Calculated properties

Crystal	Symmetry	Case	Method	Remark	Result	lab value
Ta₂GaC(0001)/Ru(0001)	-	-	r²SCAN+rVV10	-	separation work 6.09 J/m2; shortest interfacial contact distance 2.53 Å; contact potential -0.0749 eV	-
RbCrUO6	P21/c	-	r²SCAN+U	-	K0 40 GPa	-
Ag₂MgSe₄Si	I4̄2m	-	PET-OMAD-S (machine-learned potential)	-	ΔEf -0.5 eV per atom	-
AlCoO₃ (101̄4)	R3c	NM calculation	r2SCAN meta-GGA	may be polar	surface energy per unit area 2.6 J/m2	-
AlPSSe₃	P1	-	r²SCAN0	-	calculated widest band gap in the vicinity of the Fermi level 3.467 eV; calculated electronic gap between occupied and empty levels 3.467 eV	-
CdMo₃O₁₂Th	P6₃/m	-	r2SCAN meta-GGA	-	volume 16 Å³ per atom	volume 15.54 Å³/atom (diffraction)
AuOSc	P1̄	-	r2SCAN meta-GGA	-	calculated density 9.59 g/cm³; energy relative to the most stable decomposition products 100 meV/atom; cohesion energy 5.78 eV per atom; density of states at the Fermi energy 0.19 per eV per atom	-
GaRe₂Zr₃	P3̄m1	-	r2SCAN meta-GGA	-	net spin moment 0.0 μB per atom	-
Ca12Co7ScO24	C2	-	r²SCAN+U	-	saturation magnetisation μ_0M_s 0.14 T	-
Ca₉CdO₁₀	C2/m	Cdᵢ defect, defect formation energy minimized over growth conditions	r²SCAN with HSE06 band edges	further charges may be stable	energy of defect formation with the Fermi level at the gap centre 6.45 eV	-
C₂NbZr	I4₁/amd	-	r2SCAN meta-GGA	-	G-modulus 197 GPa; modulus of elasticity 477 GPa	Zr0.5Nb0.5C (alloy, Fm-3m): Young's modulus 451 GPa (before irradiation)
Ba4MnSn3O12	Im-3m	-	r²SCAN+U	-	valence-band effective DOS at 300 K 1.6e+20 per cm³; energy separation to the next valence band of the same spin 0.00 eV; energy spacing ΔE between the α- and β-spin valence-band tops 0.08 eV	-